Computed values

* YbVO4 (space group I41/amd): r²SCAN shear elastic modulus 53.9 GPa, tensile modulus 144 GPa, lateral contraction ratio ν 0.34, density 6.20 g/cm3, K 144 GPa, elastic anisotropy (universal index) 2.6 [measured: bulk modulus = 141 GPa (powder, high-pressure X-ray diffraction in methanol-ethanol)]
* Sn2CdBeP4 (space group I-4, tetragonal), (121) face, terminated by Sn over P and, on the other side, terminated by P over Sn: r²SCAN surface energy averaged over both terminations 0.78 J/m2, half the trace of the mean surface stress tensor (tensile positive) 0.4 N/m
* tetragonal TeO2(110) on top of trigonal Tm2O2S(0001): r2SCAN+rVV10 with HSE06 band edges (remark: 4f levels left out) valence band offset ΔE_v (positive if lower in Tm2O2S) -0.70 eV, conduction band offset ΔE_c (positive if lower in Tm2O2S) -0.71 eV
* melt-quenched amorphous Hf33.33O66.67 (at.%), Bi-for-Hf substitution (BiHf), site average: HSE06 (remark: this method missed its lab check; a learned potential made the glass) vertical level position in the gap measured from E_V, charge change +1 to 0 3.16 eV, vertical CTL (+1 → 0) depth from the CBM 2.46 eV, vertical level position in the gap measured from E_V, charge change 0 to +1 0.64 eV, vertical CTL (0 → +1) depth from the CBM 4.97 eV, vertical level position in the gap measured from E_V, charge change 0 to -1 2.56 eV, vertical CTL (0 → -1) depth from the CBM 3.06 eV
* Ir5RhV2 (space group Amm2, orthorhombic): r²SCAN maximum ρλ over the transport axes 14.6 ×10⁻¹⁶ Ω m²
* GaCuAu2 (space group P4/mmm, tetragonal): r²SCAN CIELAB lightness 85, a* value 3, b* value 9, C* 9
* RuZr2Si2 (space group P4/mbm, tetragonal): r²SCAN (remark: metallic, and in good metals electrons carry most of the heat) Wiedemann–Franz electronic thermal conductivity at room temperature 14 W/m·K, bulk/shear modulus ratio 1.96, longitudinal speed of sound 6.64 km s⁻¹, shear wave velocity 3.66 km s⁻¹, Debye sound velocity v_D 4.08 km s⁻¹, T_D 475 K, minimum lattice thermal conductivity 1.2 W/m·K
* Ni4HfMg3 (space group P4/mmm, tetragonal), (110) face, 10.9 Å thick: HSE06 electron work function 4.0 eV
* MgSe0.375S0.625–MgSe0.1875S0.8125 heterointerface on MgSe0.1875S0.8125(110): HSE06 + spin-orbit coupling conduction band offset ΔE_c (positive if lower in MgSe0.375S0.625) -0.010 eV, valence band offset ΔE_v (positive if lower in MgSe0.1875S0.8125) 0.171 eV, calculated band gap E_g of MgSe0.375S0.625 3.940 eV, calculated band gap E_g of MgSe0.1875S0.8125 4.102 eV
* GaRh3Y2 (space group R-3m, rhombohedral): r²SCAN temperature coefficient of resistance (TCR) at room temperature 0.35 % per K, electrical resistivity at 77 K 4.7 μΩ-cm, resistivity of a 8 nm nanowire along the most favorable of the three axes at room temperature 25 μΩ-cm, current-weighted MFP at room temperature 6.8 nm, Drude scattering time τ at room temperature 12 fs, Wiedemann–Franz electronic thermal conductivity at room temperature 29 W/m·K
* Ti3MoC4 (space group I4/mmm, tetragonal): PET-MAD-S 1.6 (machine-learned potential) elastic stiffness constant C44 131.1 GPa, Hill-averaged Poisson ratio 0.240, longitudinal wave velocity of the polycrystalline aggregate 9.016 km s⁻¹, transverse elastic wave velocity in the polycrystal 5.272 km s⁻¹, elastic Debye temperature θ_D 803.2 K
* Sr2TeO5 (space group Cmcm): r²SCAN formation energy relative to the convex hull 120 meV per atom, atomisation energy per atom 4.72 eV per atom, density 4.68 g/cm3, formation energy per atom including spin-orbit coupling -2.206 eV per atom